r2SCAN+U run on CaNiVO(PO4)2 (Pnma) finished: bulk elastic modulus = 94 GPa
r2SCAN run on GaMg2N4Sb (Pc) finished: bulk elastic modulus = 142 GPa
r2SCAN run on Ti4C2O (C2/m) finished: bulk elastic modulus = 193 GPa
r2SCAN run on GaHf5S8 (C2/m) finished: bulk elastic modulus = 57 GPa
rVV10 run on CrF6GeIn (P3) finished: bulk elastic modulus = 22 GPa
r2SCAN run on CrNb4S4 (I4/m) finished: bulk elastic modulus = 131 GPa
HSE06+D3 run on zincblende cuprous chloride finished: bulk elastic modulus = 55 GPa; vs lab value: bulk modulus 38.1 GPa (powder, high-pressure neutron diffraction)
r2SCAN+rVV10 run on orthorhombic Ba2SiO4 (Pnma) finished: bulk elastic modulus = 85 GPa
r2SCAN+U run on CoO9Se3Sr2 (P-1) finished: bulk elastic modulus = 47 GPa
PBEsol run on In5BP3Sb3 (P3m1) finished: bulk elastic modulus = 57 GPa
r2SCAN run on Ag3F8Ta (C2/c) finished: bulk elastic modulus = 56 GPa
r2SCAN run on Mg2N4NbTa (P2/m) finished: bulk elastic modulus = 230 GPa